- TaReSi4 (tantalum rhenium silicide) (space group C2/m, monoclinic), (110) slab, 9.0 Å thick film: vdW-DF2 calculated Eg 0.00 eV
- hawleyite (CdS), +2.4% biaxial strain parallel to (001): DFT-HSE06 calculated Eg 1.71 eV; vs expt.: unstrained CdS (sphalerite, F-43m): band gap 2.42 eV (298 K)
- stannite-type Cu2ZnGeS4: DFT-HSE06 calculated Eg 1.63 eV; vs expt.: band gap 2.25 eV (stannite, 300 K, direct)
- beta-GaS (space group P63/mmc): DFT-HSE06 calculated Eg 2.88 eV; vs expt.: band gap 2.5 eV
- GdRhF6 (gadolinium rhodium fluoride) (space group R-3, rhombohedral): DFT-PBE calculated Eg 1.79 eV
- LiB4F13 (space group P1, triclinic): DFT-HSE06 calculated Eg 10.66 eV
- Ga5Al3Se6S2 (space group P3m1, trigonal), -1% biaxial strain parallel to (0001): HSE06@PBE calculated Eg 1.74 eV
- Ba2PbO3 (barium lead oxide) (space group P-1, triclinic): DFT-HSE06 calculated Eg 2.92 eV
- ScGaO3 (space group Pnma), +0.75% uniaxial strain along [001]: r2SCANh calculated Eg 5.62 eV
- HgIBr (space group Cc, monoclinic): DFT-HSE06 calculated Eg 2.27 eV; vs expt.: HgIBr (alloy, Cmc21): band gap 2.7 eV (approximate absorption edge from UV-vis diffuse reflectance)
- LiZnSiPN4 (space group I-4, tetragonal): DFT-HSE06 calculated Eg 4.78 eV
- KYS2 (space group R-3m): DD-r2SCANH with spin-orbit coupling calculated Eg 4.08 eV; vs expt.: KYS2 (R-3m): optical gap 4.01 eV (at room temperature, from photoluminescence excitation spectra, on an Eu-doped single crystal)
- cubic Laves phase PuNi2 (space group Fd-3m, cubic): DFT-PBE calculated Eg 0.00 eV
- La2AlRhO6 (lanthanum aluminum rhodium oxide) (space group P21/c, monoclinic): DFT-HSE06 calculated Eg 3.53 eV
- PbH2 (space group P42/mnm): HSE03 calculated Eg 0.00 eV
- Rb4IBr3 (space group Pm-3m): HSEsol calculated Eg 5.13 eV
- antifluorite Mg2Si, +1.6% strain applied along the [111] axis: WC (remark: doubtful: the gap is so narrow that the bands may be crossed or inverted) calculated Eg 0.08 eV; vs expt.: unstrained Mg2Si (antifluorite, Fm-3m): band gap 0.77 eV (0 K, indirect)
- intermetallic Mn3Ni4Cu2Al3 (space group Immm, orthorhombic): DFT-PBE calculated Eg 0.00 eV
- RbInW2O8 (space group P-3m1): DFT-HSE06 calculated Eg 6.33 eV
- Rh3Te2 (space group Cmcm): DFT-r2SCAN calculated Eg 0.00 eV
- Na6AsPS4Se4 (space group P1, triclinic): HSE06+D3(BJ) calculated Eg 2.02 eV
- Zr3BiH5 (zirconium bismuth hydride) (space group P4/nmm, tetragonal), ISPIN = 1: r2SCAN+rVV10 calculated Eg 0.00 eV
- α-Ti, -1.6% biaxial strain parallel to (0001): DFT-r2SCAN calculated Eg 0.00 eV; vs expt.: unstrained Ti (P63/mmc): band gap 0 eV (a metal, no gap)
- half-Heusler TbNiSb (space group F-43m, cubic): DFT-HSE06 (remark: 4f levels left out) calculated Eg 0.47 eV
- PbZrSn2O8 (lead zirconium tin oxide) (space group Cmm2, orthorhombic): TPSS calculated Eg 1.26 eV
- Li2AuCl3 (lithium gold chloride) (space group C2/m, monoclinic): DFT-HSE06 calculated Eg 4.11 eV
- Tl2SiS3 (space group P-1, triclinic): DFT-HSE06 calculated Eg 2.82 eV; vs expt.: band gap 2.6 eV
- K2BeF4 (potassium beryllium fluoride) (space group Pnma, orthorhombic): r2SCAN0 calculated Eg 10.81 eV
- face-centered cubic Pt: DFT-PBE calculated Eg 0.00 eV; vs expt.: band gap 0 eV (a metal, no gap)
- alpha-ZnAl2S4: r2SCAN+rVV10 calculated Eg 2.87 eV; vs expt.: band gap 3.5 eV (single crystal, 300 K, optical absorption edge)
- YSiTe3 (space group R-3, rhombohedral): DFT-HSE06 calculated Eg 1.60 eV
- BS2 (space group Cm, monoclinic): DFT-HSE06 calculated Eg 3.29 eV